Task: estimate the r2SCAN meta-GGA result for CuAgGeS3 [Cm] (-1.5% biaxial strain in the (001) plane).
Answer: atomic volume 20.0 A^3/atom

Task: estimate the revTPSS result for TaMn2 [P63/mmc].
Answer: atomic volume 12.9 A^3/atom
When TaMn2 (P63/mmc) is measured, the volume is 13.26 Å³/atom (diffraction).

Q: What does r2SCAN+U give for Mg30MnCrO32 [P4/mmm]?
A: The atomic volume is 9.4 A^3/atom.

Task: estimate the r2SCAN meta-GGA result for Pd2AgSe [Cmcm].
Answer: atomic volume 17.2 A^3/atom

Q: What does PET-OMat-S (machine-learned potential) give for Pb3Sn2SSe4 [R3m]?
A: The atomic volume is 28.5 A^3/atom.

Task: estimate the r2SCAN meta-GGA result for MnCuZnGa [F-43m].
Answer: atomic volume 13.5 A^3/atom

Task: estimate the r2SCAN meta-GGA result for CsLiCuP [R3m].
Answer: atomic volume 23.4 A^3/atom

Task: estimate the r2SCANh result for Ti2Si2O7 [C2/m].
Answer: atomic volume 11.0 A^3/atom

Task: estimate the DFT (PBEsol) result for CaTi2Ir2 [I4/mmm].
Answer: atomic volume 19.0 A^3/atom

Q: What does DFT-LDA give for RbLiZrF6 [P312]?
A: The atomic volume is 15.7 A^3/atom.

Task: estimate the r2SCAN meta-GGA result for La2CdGe3 [Pnma].
Answer: atomic volume 25.2 A^3/atom

Q: What does r2SCAN meta-GGA give for CdZn3O4 [R-3m]?
A: The atomic volume is 10.5 A^3/atom.

Task: estimate the optB88-vdW result for ZrPt2S2Te4 [P3m1].
Answer: atomic volume 25.5 A^3/atom

Q: What does r2SCAN meta-GGA give for Mg4Rh2NiAu [R-3m]?
A: The atomic volume is 14.9 A^3/atom.

Q: What does WC give for CaZnBr2 [R-3m]?
A: The atomic volume is 36.1 A^3/atom.

Task: estimate the r2SCAN meta-GGA result for Y2B2O [R-3m].
Answer: atomic volume 12.8 A^3/atom

Task: estimate the r2SCAN meta-GGA result for SrMgAu2Zn [I-4m2].
Answer: atomic volume 22.3 A^3/atom

Q: What does r2SCAN+rVV10 give for Ag2TeBr6 [R-3]?
A: The atomic volume is 29.0 A^3/atom.

Q: What does DFT (PBEsol) give for Ni5Mn2Sb [I4/mmm]?
A: The atomic volume is 11.8 A^3/atom.

Q: What does r2SCAN meta-GGA give for Au2PdSn [F-43m]?
A: The atomic volume is 18.0 A^3/atom.

Q: What does r2SCAN meta-GGA give for MgGa6Al [P4/mmm] (at 5 GPa)?
A: The atomic volume is 16.3 A^3/atom.

Q: What does SevenNet-0 (machine-learned potential) give for TiNb2WCo2 [I4mm] (+3% biaxial strain in the (001) plane)?
A: The atomic volume is 15.3 A^3/atom.

Task: estimate the vdW-DF2 result for SrBi2O6 [P-31m].
Answer: atomic volume 17.4 A^3/atom
When it is measured, the volume is 15.77 Å³/atom (diffraction).

Task: estimate the r2SCAN meta-GGA result for Pr2Ir2Ga [C2/c].
Answer: atomic volume 21.9 A^3/atom

Q: What does r2SCAN meta-GGA give for Ni2Al3Ge [Pn-3m]?
A: The atomic volume is 14.8 A^3/atom.

Q: What does r2SCAN meta-GGA give for Zr5MoRu4 [P4/mmm]?
A: The atomic volume is 17.6 A^3/atom.

Q: What does r2SCAN+rVV10 give for dibismuth triselenide [P21/m]?
A: The atomic volume is 30.8 A^3/atom.
As measured, Bi2Se3 (R-3m) has a volume of 28.38 Å³/atom (diffraction).

Task: estimate the r2SCAN meta-GGA result for Bi2MgAlO6 [P21/c].
Answer: atomic volume 11.4 A^3/atom

Q: What does HSE06 hybrid DFT give for Y3Sc3Al2N8 [R3m]?
A: The atomic volume is 11.7 A^3/atom.

Q: What does r2SCAN meta-GGA give for Er3Rh4Ge13 [Pm-3n]?
A: The atomic volume is 17.8 A^3/atom.

Q: What does MACE-MPA-0 (machine-learned potential) give for Ga2AlP2As [P-3m1] (at 4.5 GPa)?
A: The atomic volume is 16.5 A^3/atom.

Q: What does r2SCAN meta-GGA give for Li2Nb2SeS3 [P3m1]?
A: The atomic volume is 16.4 A^3/atom.